Computed values

We ran HSE06 on PtSr$_2$N$_2$ (space group I4/mmm, no. 139) and found that its computed band gap is 1.25 eV. When perovskite InLaO$_3$ is calculated with r²SCAN0, the computed band gap is 5.62 eV. We ran HSE06 on Sc$_2$HCl$_3$ (space group C2/m, no. 12) and found that its computed band gap is 0.00 eV. When matlockite-type SrIF is calculated with HSE06, the computed band gap is 5.53 eV. We ran r²SCAN+rVV10 on Pb$_8$BaAs$_6$ (space group R$\bar{3}$, no. 148) and found that its computed band gap is 0.00 eV. We ran r²SCAN+U on AgCu3O2 (space group I4132) and found that its computed band gap is 0.72 eV. When andalusite (Al$_2$SiO$_5$) is calculated with GW (G0W0 from r²SCAN), the computed band gap is 8.40 eV. When Al2SiO5 (Pnnm) is measured, the band gap is 9.2 eV (andalusite, 300 K, normal-incidence specular reflectance). We ran r²SCAN0 on periclase (MgO) and found that its computed band gap is 8.11 eV. When it is measured, the band gap is 7.8 eV. When NpYLi$_2$S$_4$ (space group P2/m, no. 10) is calculated with r2SCAN, the computed band gap is 0.82 eV. When chalcopyrite Ga$_{0.5}$Al$_{0.5}$N is calculated with HSE06, the computed band gap is 4.23 eV. When RbAgNO$_3$F (space group P$\bar{6}$m2, no. 187) is calculated with HSE06, the computed band gap is 3.08 eV. When Zn$_2$Mg$_2$SeTe$_3$ (space group P$\bar{4}$m2, no. 115) is calculated with AK13, the computed band gap is 2.94 eV. We ran r2SCAN on MgRuS2 (space group P-3m1) and found that its computed band gap is 0.99 eV. When B$_4$C (space group Cm, no. 8) (geometry: r2SCAN) is calculated with HSE06, the computed band gap is 3.80 eV. In experiments on B4C (R-3m), the band gap is 2.09 eV (optical measurements). We ran HSE06 on Ba4PAt3 (space group Cmmm) and found that its computed band gap is 0.00 eV. When Li3BiTe4 (space group Cmmm) is calculated with PBEsol, the computed band gap is 0.00 eV. We ran PBEsol on AlNiTlF$_6$ (space group P312, no. 149) ((0001) in-plane biaxial strain of +2.4%) (remark: doubtful: two programs disagree under PBEsol) and found that its computed band gap is 1.32 eV. We ran HSE06 on OsRb$_2$CsBr$_8$ (space group P$\bar{1}$, no. 2) and found that its computed band gap is 0.31 eV. We ran HSE06 on Al$_2$BaO$_4$ (space group P6$_3$22, no. 182) and found that its computed band gap is 5.61 eV. Experimentally, Al2BaO4 (P63) has an optical gap of 6.5 eV (roughly, at 10 K, by ultraviolet excitation spectroscopy, on a powder). We ran HSE06 on ordered Sr$_{0.5}$Ca$_{0.5}$Te (space group P4/mmm, no. 123) and found that its computed band gap is 2.37 eV. When MgRb$_2$SiS$_4$ (space group Fddd, no. 70) is calculated with r²SCAN+rVV10, the computed band gap is 3.50 eV. When AlYO$_3$ (space group R$\bar{3}$c, no. 167) is calculated with HSE06, the computed band gap is 6.75 eV. When GaLiSeS (space group I2$_1$2$_1$2$_1$, no. 24) is calculated with HSE06, the computed band gap is 3.68 eV. When IF$_3$ (space group Cmc2$_1$, no. 36) (under 1 GPa pressure) is calculated with DSH, the computed band gap is 4.57 eV. We ran r2SCAN on Mn$_2$Ce$_5$B$_6$ (space group R$\bar{3}$m, no. 166) and found that its computed band gap is 0.00 eV. We ran PBEsol+SOC on Al$_2$InGd (space group P4/mmm, no. 123) and found that its computed band gap is 0.00 eV. We ran HSE06 on K3Pu2TiS6 (space group C2/m) and found that its computed band gap is 1.67 eV. When C$_9$H$_9$F$_3$N$_2$O$_3$S (space group P2$_1$, no. 4) is calculated with HSE06, the computed band gap is 4.56 eV. We ran HSE06 on Sr2ZnInO5 (space group Cmc21) and found that its computed band gap is 1.69 eV. We ran RS-DDH on Si$_2$H$_2$Cl$_4$ (space group P2$_1$/c, no. 14) and found that its computed band gap is 7.44 eV. We ran HSE06 on TlCsGeO$_4$ (space group P2$_1$/m, no. 11) and found that its computed band gap is 2.79 eV. We ran HSE06 on Na$_3$As (space group Fm$\bar{3}$m, no. 225) and found that its computed band gap is 0.87 eV.